Simulation summary

Formula; Symmetry; Case; Functional; Result; experiment
TlMgUBr6; P-31c; -; r2SCAN+U; "U spin moment magnitude (with SOC) 2.68 μB; total spin magnetic moment with spin-orbit coupling 2.90 μB per formula unit"; -
F-43m GaP(110) on R-3c NdAlO3(10-14); -; -; r2SCAN+rVV10; "ideal work of separation 0.776 J/m2; smallest cross-interface atomic separation 1.96 angstrom; interfacial dipole energy 0.743 eV"; -
MoGaAl; P1; -; r2SCAN; "stiffness matrix element C44 76.4 GPa; stiffness matrix element C55 64.1 GPa; stiffness matrix element C66 92.9 GPa; stiffness matrix element C14 5.5 GPa; stiffness matrix element C15 -15.8 GPa; stiffness matrix element C16 -7.0 GPa"; -
Nb(110) on PbF2(110) (fluorite structure); -; -; r2SCAN+rVV10 with HSE06 band edges; Schottky barrier to the conduction band 1.95 eV; -
Pnma BaCu2S2(001)/Cmcm BaZnOS(010) interface; -; -; r2SCAN+rVV10 with HSE06 band edges; "valence band offset of BaCu2S2 with respect to BaZnOS 1.40 eV; conduction band offset of BaCu2S2 with respect to BaZnOS 0.05 eV"; -
junction between Ba0.5Sr0.5Sn0.25Ti0.75O3 and Ca0.5Pb0.5SnO3 grown on Ba0.5Sr0.5Sn0.25Ti0.75O3(001); -; -; a dielectric-dependent hybrid + SOC; "valence band offset of Ba0.5Sr0.5Sn0.25Ti0.75O3 with respect to Ca0.5Pb0.5SnO3 -0.763 eV; theoretical band gap E_g of Ba0.5Sr0.5Sn0.25Ti0.75O3 3.589 eV; theoretical band gap E_g of Ca0.5Pb0.5SnO3 3.393 eV"; -
Ti6RhTe2; P-62m; -; r2SCAN; ρλ along the worst axis 47.6 ×10⁻¹⁶ Ω m²; -
ordered K0.5Na2.5VOS3; Pna2_1; -; PBEsol; ΔH_f -1.37 eV/atom; -
Fe5Co6Ir; Cmmm; -; r2SCAN; "nearest-neighbour bond length d(Fe–Co) 2.44 angstrom; nearest-neighbour bond length d(Co–Ir) 2.52 angstrom"; -
HfPTe; Immm; (100) surface, 10.8 Å film; HSEsol; surface electron affinity 4.43 eV; -
Sb2Se2Te; R3m; +2.4% uniaxial strain parallel to [1-100]; HSE06+D3(BJ); V/N 27.0 Å3/atom; unstrained Sb2Se2Te (R3m): volume = 28.79 Å³/atom (diffraction)
Y2BeO4; Pnma; electron carriers; r2SCAN + SOC; "S (300 K, doping 1e+18 cm⁻³) -416 μV K⁻¹; S (300 K, doping 1e+19 cm⁻³) -224 μV K⁻¹; S (300 K, doping 1e+20 cm⁻³) -76 μV K⁻¹"; -
RbTl2MgF5; Immm; -; r2SCAN; "hole mass along the a-axis 3.2 m0; hole effective mass along c 3.5 m0; hole mass along the b-axis 10 m0"; -
Mg4Zn3O7(11-20) slab; P6_3; -; r2SCAN; specific surface energy 1.34 J/m2; -
Pm-3m Sr3BiN(100)/I4_1/a SrMoO4(001) junction; -; -; r2SCAN+rVV10; "ideal work of separation 1.21 J/m2; smallest cross-interface atomic separation 1.80 angstrom; interfacial dipole energy -1.03 eV"; -
GaCr2Se4; Fd-3m; -; r2SCAN; magnetic moment per atom 0.97 Bohr magnetons per atom; -